Benchmark for sphalerite (ZnS)

Bulk modulus. Calculations give 86.53 GPa with LDA, 69.72 GPa with PBE, 71.47 GPa with SevenNet-0 (machine-learned potential), 78.95 GPa with Stillinger-Weber (force field), 74.8 GPa with HSE06, 75.9 GPa with PBE0, 79 GPa with r²SCAN, 76.22 GPa with PBE+D3(BJ), 69.47 GPa with PET-OMat-S (machine-learned potential), 81.6 GPa with HSEsol, 76.2 GPa with r2SCAN, Reuss's bound at 300 K, 67.2 GPa with PET-OMat, Reuss's bound at 300 K, on a structure that the potential relaxed and DFT didn't, 79.21 GPa with PBEsol and 75.07 GPa with PET-MAD-S 1.6 (machine-learned potential). In the lab it is 76.9 GPa (sphalerite).

Static dielectric constant. Calculations give 9.401 with PBE, 7.94 with HSE06+D3, 8.399 with r2SCAN+D3(BJ)-ATM, 8.882 with BLYP+D3(BJ), 8.9 with PBE+D3, 8.82 with LDA, 8.39 with r2SCAN+rVV10, 8.3 with HSE06, 8.52 with r²SCAN, 10.1 with BLYP, 8.3 with PBE0, 8.979 with PBEsol, 8.458 with PBEsol+U+D3(BJ)-ATM and 7.95 with r2SCAN0. In the lab it is 8.3 (β).

Longitudinal speed of sound. Calculations give 5.4 km/s with vdW-DF-cx, 5.461 km/s with PBEsol, 5.37 km/s with vdW-DF3-opt2, 4.387 km/s with CHGNet 0.3.0 (machine-learned potential), 5.33 km/s with PBE, 5.136 km/s with Stillinger-Weber (force field), 5.39 km/s with PBE+D3, 5.15 km/s with vdW-DF2, 5.62 km/s with SCAN, 5.36 km/s with optB86b-vdW, 5.2 km/s with RPBE, 5.601 km/s with LDA, 5.55 km/s with r²SCAN and 5.294 km/s with MACE-MPA-0 (machine-learned potential). Measurements give 5.51 km/s (β).

Cohesive energy. Calculations give 3.207 eV/atom with AFQMC, 3.35 eV/atom with r2SCAN+rVV10, 2.95 eV/atom with the RPA on formation and cohesion (on r2SCAN's orbitals), 3.21 eV/atom with AFQMC, on the r2SCAN structure, 2.95 eV/atom with RPA, on the r2SCAN structure, 3.19 eV/atom with r²SCAN, 3.08 eV/atom with diffusion Monte Carlo, on the r2SCAN structure, 3.21 eV/atom with AFQMC on cohesion (with the RPA's size correction) and 2.91 eV/atom with PBE. Experiment gives 609 kJ/mol, or 3.16 eV per atom (zinc blende), 3.17 eV per atom (β, 298 K) and 3.11 eV per atom (zincblende).

C11. Calculations give 102.5 GPa with PBE+D3(BJ), 108 GPa with r²SCAN, 104 GPa with vdW-DF-cx, 112.2 GPa with r2SCAN+D3(BJ), 109 GPa with r2SCAN+D4, 105.4 GPa with PBEsol+D3(BJ), 96.82 GPa with PBE, 90.8 GPa with revPBE, 116.7 GPa with LDA, 111 GPa with HSEsol, 107.2 GPa with PBEsol, 103 GPa with HSE06, 88.8 GPa with RPBE and 104 GPa with PBE0. Measurements give 101 GPa (zincblende), 104 GPa (cubic, single crystal) and 101.1 GPa (cubic).

Band gap. Calculations give 3.73 eV with GW (G₀W₀@r2SCAN), 3.90 eV with GW (G₀W₀@HSE06), 4.14 eV with PBE0, 3.92 eV with HISS, 3.33 eV with GW (G₀W₀@PBEsol), 3.80 eV with mBJ, 2.75 eV with r2SCAN+D3(BJ)-ATM, 3.36 eV with GW (G₀W₀@PBE), 2.14 eV with revPBE, 3.35 eV with GW (G₀W₀@LDA), 3.29 eV with HSEsol, 2.19 eV with revTPSS, 2.67 eV with PBE+rVV10L+U and 2.06 eV with LDA. Measurements give 3.7 eV (zinc blende) and 3.6 eV (sphalerite, at Γ).

Young's modulus. Calculations give 93 GPa with r²SCAN, 78.26 GPa with SevenNet-l3i5 (machine-learned potential), 90.6 GPa with PBEsol, 93.8 GPa with r2SCANh, 93.6 GPa with r2SCAN+D4, 83.1 GPa with BLYP, 89.2 GPa with OFR2, 86.9 GPa with vdW-DF3-opt2, 86.64 GPa with PET-OMat-S (machine-learned potential), 91.2 GPa with PBE0, 97.3 GPa with LDA, 80.5 GPa with optB88-vdW, 85.44 GPa with PBE and 90 GPa with HSE06. Experiment gives 74.5 GPa (zinc blende).

Transverse speed of sound. Calculations give 2.77 km/s with revTPSS, 2.84 km/s with rVV10, 2.867 km/s with PBE, 2.92 km/s with LDA, 2.96 km/s with r2SCAN, from the elastic constants, 2.93 km/s with r2SCAN+D4, 2.93 km/s with BLYP, 2.864 km/s with PBEsol, 2.762 km/s with PET-OMAD-S+D3(BJ) (machine-learned potential), 2.96 km/s with r²SCAN, 2.91 km/s with MS2, 2.813 km/s with PET-OMAD-S (machine-learned potential), 2.84 km/s with OFR2 and 2.91 km/s with r2SCAN+rVV10. In the lab it is 2.56 km/s (sphalerite, mean value for mineral), 2.776 km/s (295 K, Voigt-Reuss-Hill average of measured elastic constants) and 2.78 km/s (from the shear modulus and density).

Pressure slope of the gap. Calculations give 58.7 meV/GPa with r²SCAN. In the lab it is 57 meV/GPa (β), 67.2 meV/GPa (zinc-blende, 298 K, direct gap, linear coefficient of quadratic fit, optical absorption), 63.5 meV/GPa (zinc-blende, 298 K, direct gap, linear coefficient of quadratic fit, optical absorption) and 56 meV/GPa (sphalerite).

Entropy at 300 K. Calculations give 58.56 J/(K mol ZnS) with PBEsol, 58.84 J/(K mol ZnS) with PET-OMAD-S (machine-learned potential), 60.18 J/(K mol ZnS) with PBE and 57.1 J/(K mol ZnS) with LDA. In the lab it is 57.74 J/(mol K) (standard entropy, sphalerite, 298 K), 57.7 J/(mol K) (standard entropy, 298 K, more stable of two crystalline forms) and 58 J/(mol K) (standard entropy, zinc blende, 298 K).